crystal; space group; case; theory; remark; average volume per atom [Å³ per atom]; measured
KMg2Cd2Bi3; R-3m; -; LDA; doubtful: the cell isn't fully relaxed; 30.5; -
triclinic Fe2CrTi3P6O24; #1; -; r²SCAN+U; -; 12.2; -
tetragonal Ta2HfN; #129; -; MS1; -; 14.8; -
tetragonal ZrCl4 (zirconium tetrachloride); #121; under 8 GPa pressure; HSE06+D3; -; 23.0; ZrCl4 (P2/c) at ambient pressure: volume 27.82 Å³/atom (diffraction)
trigonal Cu9Au2Pd; #164; -; HSE06; -; 13.2; -
monoclinic HfMg2O4; #12; -; PBEsol; -; 12.8; -
2H-tin disulfide; -; ε_biax = -0.8% in the (10-10) plane; BEEF-vdW; -; 25.2; -
tetragonal Ni4Sr3BaSi4; #107; -; r²SCAN+SOC; -; 24.5; -